At the HSE06 hybrid DFT level, Heusler Ru2TiSi shows a calculated bandgap of 0.70 eV. Experiment gives it a band gap of 0.24 eV (polycrystal).